Simulation summary

Crystal & Space group & Theory & V/N [A^3/atom] & experiment \\
\hline
sodium dihydrogen phosphate (NaH$_2$PO$_4$) & Fdd2 & PBEsol & 9.9 & NaH2PO4 (P21/c): volume 10.51 Å³/atom (diffraction) \\
BaSrPCl & R3m & PET-MAD-S 1.6 (machine-learned potential) & 32.8 & - \\